Calculated properties

We ran DFT (r2SCAN) on rhombohedral Rh2AuSi4 in R-3m, rhombohedral and found that its V/N is 15.7 Å³/atom.
We ran hybrid DFT (HSE06) on tetragonal BeCdSn2P4 in I-42m, tetragonal and found that its V/N is 22.3 Å³/atom.
We ran HISS on TaCoGe in P4/nmm (+1.5% uniaxial strain along [001]) and found that its V/N is 13.7 Å³/atom.
We ran DFT (r2SCAN) on Y3Ru in Pnma and found that its V/N is 26.9 Å³/atom.
In the lab, unstrained BaNb2O6 (P21/c) shows a volume of 13.86 Å³/atom (diffraction). When orthorhombic BaNb2O6 in Pmma, orthorhombic (biaxially strained by +1.6% in the (010) plane) is calculated with DFT (PBEsol), the V/N is 14.3 Å³/atom.
When monoclinic GeSi8C in Cm, monoclinic is calculated with GAM, the V/N is 18.0 Å³/atom.
We ran DFT (r2SCAN) on triclinic Li2AgZnF6 in P1, triclinic and found that its V/N is 11.3 Å³/atom.
When rhombohedral SrMgNH in R3m, rhombohedral is calculated with PET-OMAD-S (machine-learned potential), the V/N is 14.7 Å³/atom.
When tetragonal La2GeTe4 in I-42d, tetragonal is calculated with r2SCAN+rVV10, the V/N is 31.2 Å³/atom.
When monoclinic BaNa2GeSSe3 in Cm, monoclinic is calculated with DFT (PBEsol), the V/N is 25.8 Å³/atom.
Measurements on NaInSe2 (R-3m) find a volume of 23.79 Å³/atom (diffraction). We ran DFT (r2SCAN) on trigonal NaInSe2 in P-3m1, trigonal and found that its V/N is 24.2 Å³/atom.
We ran DFT (r2SCAN) on rhombohedral Zr2TiFe3 in R-3m, rhombohedral (remark: doubtful) and found that its V/N is 15.8 Å³/atom.
When BaLaSn2N3 in Cmcm is calculated with DFT (r2SCAN), the V/N is 19.9 Å³/atom.
We ran DFT (r2SCAN) on tetragonal Rh4Ga3Si in I4/mmm, tetragonal and found that its V/N is 13.4 Å³/atom.
When C10H8ClMnN3O2 in P-1 is calculated with r2SCAN+rVV10, the V/N is 10.5 Å³/atom.
When Pt5Ag in P4/mmm (-0.8% biaxial strain in the (100) plane) is calculated with EAM (force field), the V/N is 15.1 Å³/atom.
We ran HISS on CsKHf2Te4 in Pm and found that its V/N is 32.5 Å³/atom.
In the lab, Zr2Pd (I4/mmm) shows a volume of 19.87 Å³/atom (diffraction). When tetragonal Zr2Pd in I4/mcm, tetragonal is calculated with r2SCAN+rVV10, the V/N is 19.9 Å³/atom.
When KScTi2O6 in P4/mmm (at 6 GPa) is calculated with MACE-MPA-0 (machine-learned potential), the V/N is 11.2 Å³/atom.
When V3Rh4Ga in P21 is calculated with DFT (r2SCAN), the V/N is 13.6 Å³/atom.
We ran DFT (r2SCAN) on orthorhombic Sc5Hg2B8 in Immm, orthorhombic and found that its V/N is 12.1 Å³/atom.
We ran GFN1-xTB (tight binding) on trigonal GaAlP2 in P3m1, trigonal (biaxially strained by -2% in the (0001) plane) and found that its V/N is 21.2 Å³/atom.
We ran optB88-vdW on tetragonal Ti2Co3NiAl6 in I4mm, tetragonal and found that its V/N is 13.1 Å³/atom.
When tetragonal Mn2Co4GaAl in P4/mmm, tetragonal is calculated with DFT (r2SCAN), the V/N is 11.4 Å³/atom.
We ran HSE06+D3 on orthorhombic CoGa2O4 in Imma, orthorhombic and found that its V/N is 10.1 Å³/atom.
In the lab, AlZr3 (Pm-3m) shows a volume of 21.18 Å³/atom (diffraction). When hexagonal AlZr3 in P6_3/mmc, hexagonal is calculated with DFT (PBEsol), the V/N is 20.4 Å³/atom.
We ran MACE-MPA-0 (machine-learned potential) on Cs2TlVSe4 in I-42m and found that its V/N is 37.0 Å³/atom.
When Nb2Se (C2/m) is measured, the volume is 18.51 Å³/atom (diffraction). When monoclinic Nb2Se in C2/m, monoclinic is calculated with DFT (PBEsol), the V/N is 18.1 Å³/atom.
As measured, RbClO3 (R3m) has a volume of 17.51 Å³/atom (diffraction). We ran hybrid DFT (HSE06) on rhombohedral RbClO3 in R3m, rhombohedral and found that its V/N is 19.0 Å³/atom.
When hexagonal Li8Ti12B32F in P-6m2, hexagonal is calculated with DFT (r2SCAN), the V/N is 9.3 Å³/atom.
When YRhAgZn in F-43m is calculated with DFT (PBEsol), the V/N is 17.5 Å³/atom.
We ran vdW-DF3-opt1 on Ru2Cu2Zn3Cd in Fmmm and found that its V/N is 13.6 Å³/atom.